Calculated properties

Crystal	Space group	System	Method	Remark	Result	measured
ordered Al0.5Sc0.5N	C2/m	+1.5% (100) biaxial strain	r²SCAN	-	a-axis lattice constant 15.71 Å; lattice constant b 3.078 Å; unit-cell edge length c 5.366 Å; density ρ 4.071 g cm⁻³; mean nearest-neighbour (NN) spacing 2.121 Å; shortest center-to-vertex distance in the Al coordination polyhedron 2.061 Å	-
PtP2S6	C2	-	r2SCAN+rVV10 and r2SCAN	signs depend on the cell's orientation	piezoelectric matrix element d14 (strain-charge form) -1.8 pC/N; piezoelectric matrix element d16 (strain-charge form) -4.7 pC/N; piezoelectric matrix element d21 (strain-charge form) -2.3 pC/N; piezoelectric matrix element d22 (strain-charge form) 2.3 pC/N; piezoelectric matrix element d23 (strain-charge form) 0.4 pC/N; piezoelectric matrix element d25 (strain-charge form) -2.0 pC/N	-
Sc8C5	C2/m	v(C)⁰ center (site 2 of 3), 26-atom host supercell, Sc-rich regime	r2SCAN+D3(BJ)-ATM	-	defect formation enthalpy ΔHf 0.37 eV	-
orthoferrite SmFeO3	Pnma	-	r2SCAN+U	-	E_f -2.84 eV atom⁻¹	formation enthalpy -1355 kJ/mol (298.15 K, solid-state electrochemical cells and DSC)
La2Pt4Ga3Sb	P-4m2	-	r²SCAN	-	total DOS at the Fermi energy calculated with SOC 0.50 per eV per atom	-
Au3ZnGa	P21/m	-	r²SCAN	-	avg. Bader charge (Au) -0.44 e; avg. Bader charge (Zn) 0.63 e; avg. Bader charge (Ga) 0.70 e	-
CaLaRhCo	Amm2	-	MACE-MPA-0 (machine-learned potential)	doubtful: it relaxed to a cell whose proportions differ from the given one's by over 8%	lowest zone-center optical phonon frequency (negative if imaginary) 64.39 cm⁻¹	-
CaZnGeSe4	I-4	-	r²SCAN	-	density ρ 4.205 g cm⁻³; mean nearest-neighbour (NN) spacing 2.454 Å; a-axis lattice constant 6.627 Å; unit-cell edge length c 8.882 Å; average distance from the Ca site to its 4 nearest neighbors 2.907 Å	-
MgNi5P	P4/mmm	-	r²SCAN	-	saturation magnetisation μ_0M_s 0.031 T; spin polarization at the Fermi level -40 %	-
YFe2CP	Cmcm	-	r²SCAN	-	mean atomic volume 13.3 Å3/atom	-
glassy AlN	-	Al(i) center	HSE06	this method missed its lab check in oxides; a learned potential made the glass; only 3 of 6 sites gave a value	standard deviation of the vertical +1 → +2 trap level above the valence band edge, taken over sites 0.84 eV	-
Sr2Bi4Ti5O18	P1	-	r²SCAN	-	O 2p orbital occupancy per atom 5.0; VBM-referenced center of mass of the occupied O 2p partial DOS -2.38 eV	-
two-layer NiCl2	-	-	r2SCAN+rVV10	-	work of adhesion 0.217 J/m^2; shear stiffness Ks 11.5 GPa/nm; interlayer distance between facing atomic planes 3.112 Å	-
NiTiTe2	Cmce	-	r2SCAN+rVV10	-	mean atomic volume 22.7 Å3/atom	-
Hf3SnO8	P2	-	r²SCAN	-	barrier height for polarisation switching, upper bound 75.9 meV atom⁻¹; polar well depth ΔE per atom (upper bound) 32.6 meV atom⁻¹; energy of the nonpolar reference structure relative to the polar phase 32.6 meV atom⁻¹	-
K3Yb(BO3)2	Pnnm	-	r2SCAN shifted to the HSE06 gap	-	n∞ 1.58; high-frequency dielectric constant 2.49; real refractive index (589 nm) 1.59; zero-frequency electronic birefringence Δn(0) 0.038; birefringence (λ = 589 nm) 0.041; constringence 65	-
RaSr2Se3	P-3m1	-	r²SCAN	-	E_f -2.31 eV atom⁻¹	-
Gd2MgSiO6	P21/c	-	r²SCAN	-	E_f -3.40 eV atom⁻¹	-
BaSrAu4	-	(100) film, about 7 Å thick ({11-20} on the underlying hexagonal axes)	HSE06	-	workfunction 3.13 eV	-
BaPdNpTe3	P21/m	-	r2SCAN+rVV10	-	computed band gap with SOC 0.00 eV	-
YAg2Zn10	Fmmm	-	r²SCAN	-	interband ε2 at 0.5 eV 111; interband ε2 at 0.75 eV 76; interband ε2 at 1 eV 45; interband ε2 at 1.25 eV 31; interband ε2 at 1.5 eV 23; interband ε2 at 2 eV 18	-
cobalt chromate	Cmcm	-	r2SCAN+U	-	compliance coefficient S11 (0 K) 6.12 1/TPa; compliance coefficient S22 (0 K) 9.91 1/TPa; compliance coefficient S33 (0 K) 12.0 1/TPa; compliance coefficient S12 (0 K) -2.14 1/TPa; compliance coefficient S13 (0 K) -3.00 1/TPa; compliance coefficient S23 (0 K) -1.87 1/TPa	-
CoPt8	I4/mmm	15 GPa	MEAM (force field)	-	mean atomic volume 14.0 Å3/atom	-
Ti2CoNi	P4/mmm	-	r²SCAN	-	unscreened free-carrier plasma energy ħω_p 3.72 eV; lowest plasmon excitation energy 8.31 eV; solar absorptance αs (opaque) 45 %; VLT (10 nm film) 30 %; average interband dielectric loss factor ε″ over the 800–2500 nm band 37	-
Pt substituting for Co at the CoSi2(110)/Si(110) interface	-	1.59×10¹⁴ cm⁻²	r²SCAN	the contact is strongly strained; an idealized interface; this method failed its lab check	energy on the substitutional site in the interior of Si relative to the main interface site 2.09 eV; energy with respect to the main interfacial site when replacing cobalt in the first atomic layer of CoSi2 0.00 eV; ΔE (substituting for Co in CoSi2 atomic layer 2, relative to the main interface site) 0.44 eV; ΔE (substituting for Co in bulk CoSi2, relative to the main interface site) 0.14 eV	-
K2CAs2	C2/m	-	r²SCAN	doubtful	electron effective mass 1.19 m₀	-
InBi5	Cmmm	-	r2SCAN+rVV10	-	CIELAB lightness L* 90; a* value 1; CIELAB yellow-blue coordinate b* 2; chroma C* 2	-
SmBiO2Br2	P4mm	1/1 superlattice	rev-vdW-DF2	doubtful: the average over energy may be far from the value at the Fermi level itself, and can even change the other way	density of electronic states g(E) within roughly 0.4 eV on either side of the Fermi level 1.080 states/eV per atom	-
FrFe(SeO4)2	R-3	-	r2SCAN+U shifted to the HSE06 gap	-	direct absorption onset at α = 1 μm⁻¹ 4.05 eV; computed absorption edge offset above Eg 0.05 eV; direct absorption onset at α = 10 μm⁻¹ 4.30 eV; direct optical absorption coefficient α at λ = 589 nm 0.00 per μm; photovoltaic efficiency limit of a 0.5 μm film from direct optical transitions 0.0 %	-
Mg2MnF6	P-31m	temperature: 300	Boltzmann equation in r2SCAN+U	without scattering by spins	mean phonon thermal conductivity κph at 300 K calculated using r2SCAN with a Hubbard U correction 8.20 W/(m·K); smallest principal value of the lattice thermal conductivity tensor at 300 K from the Boltzmann transport equation with r²SCAN+U 6.78 W/(m·K); lattice thermal conductivity anisotropy κ_max/κ_min at 300 K (r2SCAN+U, BTE) 1.31	-
iron pyroborate	P-1	-	r2SCAN+U	-	density of states effective mass for electrons 1.2 m₀; effective density of states for electrons at T = 300 K 3.4e+19 cm⁻³; separation between the lowest conduction band and the next one of the same spin 0.17 eV; effective mass (holes) 14 m₀; effective hole mass for density of states calculations 15 m₀; effective density of states in the valence band at 300 K 1.5e+21 cm⁻³	-
monolayer HfSe2 on W(111)	-	-	r2SCAN+rVV10 with HSE06 band edges	this method failed a lab check: a barrier's change between two contacts, against spectra	Schottky barrier to the conduction band 0.255 eV; Schottky barrier to the valence band 0.881 eV	-